Calculated properties

Task: estimate the r²SCAN+rVV10 result for Np2 Rb3 S6 Tl1 (space group C2/m).
Answer: electron effective mass along the b axis 22 m_e

Q: What does r²SCAN+SOC give for Bi1 Ca1 Cl6 Fr1 (space group P312)?
A: The bandgap (r2SCAN, SOC included) is 3.35 eV.

Task: estimate the HSE06 result for InGa5As6 (space group P31m) (-3% uniaxial strain along [11-20]).
Answer: average strain perpendicular to the loading direction 0.696 %

Task: estimate the r²SCAN shifted to the HSE06 gap result for Bi1 O6 Ru1 Ti1 (space group P312).
Answer: computed onset–gap separation (E<sub>onset</sub> − E<sub>gap</sub>) 0.31 eV, energy at which direct absorption first reaches 10 per micrometre 2.04 eV, direct absorption coefficient at 589 nm 18 per μm and photovoltaic efficiency limit of a 0.5 μm film from direct optical transitions 24.1 %

Q: What does r²SCAN+SOC give for holes in Cr1 O4 Zn1 (space group Cmcm)?
A: The thermopower at 900 K for a doping level of 1e+18 cm⁻³ is 768 μV K⁻¹, the thermopower at 900 K for a doping level of 1e+19 cm⁻³ is 570 μV K⁻¹, the thermopower at 900 K for a doping level of 1e+20 cm⁻³ is 376 μV K⁻¹ and the thermopower at 900 K for a doping level of 1e+21 cm⁻³ is 204 μV K⁻¹.

Q: What does r²SCAN+U give for Mg1 Mn2 O4 (space group P2<sub>1</sub>)?
A: The average Mg Bader charge is 1.76 e, the average Mn Bader charge is 1.80 e and the average O Bader charge is -1.34 e.

Task: estimate the r2SCAN result for YCu2Al5 (space group Immm).
Answer: imaginary dielectric function ε<sub>2</sub> (interband only) at 3 eV 21 and imaginary dielectric function ε<sub>2</sub> (interband only) at 5 eV 5.5

Q: What does HSE06 give for cubic Sr<sub>2</sub>ZnMoO<sub>6</sub>?
A: The computed E<sub>gap</sub> is 3.54 eV.
In the lab, Sr2ZnMoO6 (I4/m) shows a band gap of 2.7 eV (powder, diffuse reflectance).

Q: What does r2SCAN give for Ba3Au2Al4 (space group C2/m)?
A: The wavelength of the reflectance dip is 400 nm and the dip reflectivity R<sub>dip</sub> is 42 %.

Task: estimate the r²SCAN+rVV10 result for P42/mnm MgF2(100) on F-43m HfPdSn(110).
Answer: work of separation 0.81 J/m², shortest distance across the interface 2.04 angstrom and interface dipole (ID) 0.05 eV

Q: What does PBEsol give for O3 Sr2 Zn1 (space group Pnma) (+2% (100) biaxial strain) (remark: without LO-TO splitting)?
A: The highest optical phonon frequency at Γ is 525 1/cm.

Task: estimate the r²SCAN+rVV10 result for orthorhombic InGaN<sub>2</sub>(110) [wurtzite (10-10)] covered by tetragonal RuO<sub>2</sub>(101) (remark: this method failed a lab check: work of separation).
Answer: work of separation 1.29 J/m²

Q: What does rMS-RPBEl give for the (11-20) surface plane of Ag1 Cu1 (space group R-3m) (8.3 Å thin film) (remark: doubtful)?
A: The N(E) within ~0.2 eV of E<sub>F</sub> is 0.318 states/eV per atom.

Q: What does HSE06+SOC give for electrons in As1 Be2 P3 Si2 (space group C2)?
A: The thermopower at 900 K for a doping level of 1e+18 cm⁻³ is -600 μV K⁻¹, the thermopower at 900 K for a doping level of 1e+19 cm⁻³ is -404 μV K⁻¹, the thermopower at 900 K for a doping level of 1e+20 cm⁻³ is -225 μV K⁻¹ and the thermopower at 900 K for a doping level of 1e+21 cm⁻³ is -99 μV K⁻¹.

Q: What does r²SCAN+SOC give for Al2 Co1 Ni1 (space group P4/mmm)?
A: The spin magnetization is 0.18 T.

Task: estimate the r2SCAN result for Al4 Ce1 Co1 (space group Pmma).
Answer: E<sub>f</sub> -0.49 eV/atom